First-principles data

Task: estimate the r2SCAN result for RbSrSi2NH6F22 (P1, No. 1).
Answer: theoretical E_g 4.6 eV

Experiment gives MgPtSi (phase not stated) a band gap of 0 eV (a metal, no gap).
Task: estimate the HSE12 result for MgPtSi (F-43m, No. 216).
Answer: theoretical E_g 0.0 eV

Task: estimate the HSE06 result for Ba2Mn3(SeO3)6 (P2_1/c, No. 14).
Answer: theoretical E_g 2.3 eV

Q: What does HSE06 give for SrCaNp2O8 (P2/c, No. 13)?
A: The theoretical E_g is 3.0 eV.

Task: estimate the HSE06 result for Zn2SiSe4 (I-42m, No. 121).
Answer: theoretical E_g 3.2 eV

Q: What does HSE06 give for Ac2OsO6 (P2_1/c, No. 14)?
A: The theoretical E_g is 1.4 eV.

Q: What does PBEsol+DMFT give for Ni5Al3 (Cmmm, No. 65)?
A: The theoretical E_g is 0.0 eV.

Task: estimate the HSE06 result for NO2F (C2/c, No. 15).
Answer: theoretical E_g 6.6 eV

Measurements on MgTe (P63mc) find a band gap of 3.49 eV (β, wurtzite, direct).
Q: What does TASK give for wurtzite MgTe (P63mc)?
A: The theoretical E_g is 4.8 eV.

Q: What does HSE06 give for C6H20N3O8P (P2_1, No. 4)?
A: The theoretical E_g is 6.1 eV.

Task: estimate the HSE06 result for Na2CdSiS4 (I-4, No. 82).
Answer: theoretical E_g 3.8 eV

Q: What does rMS-RPBEl give for Hf2TaVC4 (I4/mmm, No. 139) (keeping the Hf2TaNbC4 lattice)?
A: The theoretical E_g is 0.0 eV.

Task: estimate the HSE06 result for Cu2HgO4 (I4_1/a, No. 88).
Answer: theoretical E_g 1.6 eV

Q: What does HSE06 give for Gd3NbO7 (P-1, No. 2)?
A: The theoretical E_g is 4.3 eV.

Experiment gives GaAl2N3 (alloy, P63mc) a band gap of 4.87 eV (film, optical transmittance and reflectance).
Task: estimate the rMGGAC result for GaAl2N3 (Immm, No. 71).
Answer: theoretical E_g 4.3 eV

Measurements on MgTiO3 (R-3) find a band gap of 3.7 eV (298 K).
Task: estimate the r2SCAN0 result for ilmenite-type MgTiO3 (structure relaxed at the r²SCAN level).
Answer: theoretical E_g 6.4 eV

Q: What does HSE06 give for BaAu2SnTe4 (I222, No. 23)?
A: The theoretical E_g is 0.4 eV.

Q: What does N12-SX give for GaTeI (P-1, No. 2)?
A: The theoretical E_g is 1.4 eV.

Q: What does r2SCAN give for Li2Cd3SiTe6 (P1, No. 1)?
A: The theoretical E_g is 1.0 eV.

Task: estimate the r2SCAN+rVV10 result for La7CuBr12 (R-3).
Answer: theoretical E_g 0.0 eV

Q: What does HSE06 give for SrTiGeO5 (C2/c)?
A: The theoretical E_g is 4.4 eV.

Q: What does r2SCAN give for Ba4Pd2PtO10 (P2_1/c, No. 14)?
A: The theoretical E_g is 1.2 eV.

Q: What does HSE06 give for Ga6PSb5 (P3m1)?
A: The theoretical E_g is 0.0 eV.

Task: estimate the HSE06 result for ThSiC2 (I-42d).
Answer: theoretical E_g 0.9 eV

Measurements on Ga2O3 (C2/m) find a band gap of 4.9 eV (bulk).
Q: What does GW (G0W0 from r2SCAN) give for Rh2O3(II)-type Ga2O3?
A: The theoretical E_g is 4.8 eV.

Q: What does HSE06 give for Sr2NiPt4Si3 (P-4m2, No. 115)?
A: The theoretical E_g is 0.0 eV.

Task: estimate the r2SCAN result for CrAgGe2 (Pmm2, No. 25).
Answer: theoretical E_g 0.0 eV

Task: estimate the r2SCAN result for In8GaSn6 (R-3, No. 148).
Answer: theoretical E_g 0.0 eV

Task: estimate the HSE06 result for CuGeF6 (P-1).
Answer: theoretical E_g 4.8 eV

Q: What does r2SCAN+rVV10 give for La6RuIr2Br3 (C2/m, No. 12)?
A: The theoretical E_g is 0.0 eV.

Task: estimate the PBEsol result for Ta7W (Cmmm, No. 65) (under uniaxial strain of -2% in the [100] direction).
Answer: theoretical E_g 0.0 eV

Task: estimate the HSE06 result for Mg31TiIrV15O72 (P3, No. 143).
Answer: theoretical E_g 1.7 eV